Ca₃Sn (space group P6₃/mmc, #194); DFT-r2SCAN; computed band gap with SOC: 0.00 eV
ZnGaSbTe (space group R3m, #160); DFT-HSE06; computed minimum direct band gap: 1.235 eV
MgZn₅ (space group P6/mmm, #191); DFT-r2SCAN; absorption cross section per unit volume of a small sphere in water from 400 to 700 nm: 8.5 μm²/μm³; absorption cross section per unit volume of a small sphere in water from 700 to 1350 nm: 2.6 μm²/μm³
Fe₂Co₃Ge (space group P3̄m1, #164), ε = -3% along [0001], all other strain components zero; DFT-r2SCAN; lowest zone-center optical phonon frequency (negative if imaginary): 185.7 cm⁻¹
film of NbAs (101) on Zn₂SnO₄ (010) [spinel (110)]; r²SCAN+rVV10; shortest interatomic distance across the interface: 1.81 Å; potential step due to the interface dipole: 0.06 eV
RbMnGaF₆ (space group P312, #149); r²SCAN+U; convex hull distance ΔE_hull: 11 meV/atom; volumetric mass density: 3.53 g/cm3
Y₄InGaN₂ (space group P6̄m2, #187); BEEF-vdW; formation enthalpy: -1.0 eV atom⁻¹
InS (space group R3m, #160), fluorine on the sulfur site (F_S), Wyckoff position 3a (0, 0, 0.29); DD-RSH-CAM; (+/-) CTL above the VBM: 1.55 eV; (+/-) CTL below the CBM: 0.47 eV
ThSi2-type YSi2 (space group I41/amd); DFT-r2SCAN; average Gruneisen parameter at room temperature: 2.16; thermal pressure coefficient at room temperature: 4.2 MPa/K; zero-point volume expansion: 0.74 % of volume; volume V at room temperature: 19.53 Å3/atom; vs experimental value: YSi2 (P6/mmm): volume = 17.53 Å³/atom (diffraction)
AsPSe₄ (space group C2/c, #15); r²SCAN+rVV10; density-of-states mass of conduction electrons: 2.2 mₑ; effective density of states for electrons at room temperature: 8e+19 cm^-3; energy distance from the lowest conduction band to the next: 0.10 eV; hole effective mass: 0.65 mₑ; density-of-states mass m_d* for holes: 1.1 mₑ; effective density of states in the valence band at room temperature: 2.9e+19 cm^-3
Ca3Ru4Sn4 (space group I-43m); DFT-r2SCAN; imaginary part of the interband dielectric function at 3 eV: 11; imaginary part of the interband dielectric function at 5 eV: 6.2
Ti₃Se₂Te₄ (space group P3̄m1, #164); r²SCAN+D3(BJ); lowest zone-center optical phonon frequency (negative if imaginary): 22.67 cm⁻¹
BaCuTiH6 (space group F-43m), +1% uniaxial strain along [111]; DFT-PBEsol; mean atomic volume: 12 Å3/atom
SrCu₇F₁₂ (space group Im3̄, #204); DFT-r2SCAN; nearest-neighbour Cu–F distance: 2.03 Å; nearest-neighbour Sr–F distance: 2.70 Å
Sc3RuSi3 (space group C2/m); DFT-r2SCAN; imaginary part of the interband dielectric function at 3 eV: 14; imaginary part of the interband dielectric function at 5 eV: 9.6
PtIn₆Ge₂O₉ (space group Fm3̄m, #225), antimony on the germanium site (Sb_Ge), growth conditions giving the lowest defect formation energy; r²SCAN with HSE06 band edges; formation energy with the Fermi level at midgap: 2.84 eV
NbS₂Br₂ (space group C2/m, #12), 600 K; r²SCAN+rVV10; lattice thermal conductivity κ_L in the a direction: 2.8 W/(m·K); κ_L,b: 3.8 W/(m·K); lattice thermal conductivity κ_l in the c direction: 0.80 W/(m·K)
LaAg4Zn (space group F-43m); DFT-r2SCAN; second-order elastic constant C11: 106 GPa; second-order elastic constant C12: 70.4 GPa; second-order elastic constant C44: 29.1 GPa
CaInI₂Br (space group P2₁/m, #11); r²SCAN+rVV10; mean atomic volume: 39 Å3/atom
Ga2B3 (space group P-1); DFT-r2SCAN; mean atomic volume: 12 Å3/atom
Ge3P4 (space group P-43m); DFT-r2SCAN; mean LO phonon frequency ω_LO: 39 meV
HfZr₂TiN₄ (space group P2/m, #10); DFT-r2SCAN; Hf-site V_zz: 2.27 ×10²¹ V/m²; Hf quadrupolar asymmetry parameter η_Q: 0.42; absolute value of the nuclear quadrupole coupling constant of hafnium: 185 MHz; highest pure quadrupole resonance frequency of hafnium: 39.0 MHz; Ti-site V_zz: -0.21 ×10²¹ V/m²; Ti quadrupolar asymmetry parameter η_Q: 0.25
Cs₂FeTiS₄ (space group Fddd, #70); DFT-HSE06; computed lowest direct bandgap: 2.28 eV
Gd₅Ru₂ (space group C2/c, #15); DFT-r2SCAN; shear modulus G: 22.5 GPa; modulus of elasticity: 59.9 GPa; Poisson's ratio ν: 0.33; volumetric mass density: 8.81 g/cm3; bulk modulus: 59.2 GPa; universal elastic anisotropy (A_U): 0.32
Ti4CrGe3 (space group I4/mcm); DFT-r2SCAN; formation enthalpy: -0.6 eV atom⁻¹
SrZnAsO (space group P3̄m1, #164); DFT-r2SCAN; one-dimensional rms displacement of Sr atoms at 0 K: 0.040 Å; one-dimensional rms displacement of Zn atoms at 0 K: 0.045 Å; one-dimensional rms displacement of As atoms at 0 K: 0.041 Å; one-dimensional rms displacement of O atoms at 0 K: 0.059 Å
Tl₃Sc₃NpSe₈ (space group R3̄m, #166); r²SCAN+rVV10; electron effective mass in the ab plane: 2.9 mₑ; electron m* (∥ c): 37 mₑ
Y₂Sc₂O (space group P4/mmm, #123); AM05; lowest zone-center optical phonon frequency (negative if imaginary): 129.1 cm⁻¹
MnTa₄S₈(0001) (space group P6₃/mmc, #194), outermost layer a half-occupied layer of Mn, subsurface 4 S; DFT-r2SCAN; Mn surface-atom displacement along the outward normal, referenced to the slab center: -0.34 Å
ordered Ba₀.₂₅Ca₀.₇₅Al₂ (space group P3m1, #156); DFT-r2SCAN; Ba-site V_zz: 0.78 ×10²¹ V/m²; Ba quadrupolar asymmetry parameter η_Q: 0.00; absolute value of the nuclear quadrupole coupling constant of barium: 4.47 MHz; highest pure quadrupole resonance frequency of barium: 2.24 MHz
LaCu₃O₂(CO₃) (space group Pcca, #54); r²SCAN+rVV10; magnetic moment: 0.0 Bohr magnetons per atom
Imm2 Cu2GeTe3(010) on P63/mmc MoSe2(0001); r²SCAN+rVV10 (remark: this method failed a lab check: work of separation); work of separation: 0.26 J/m2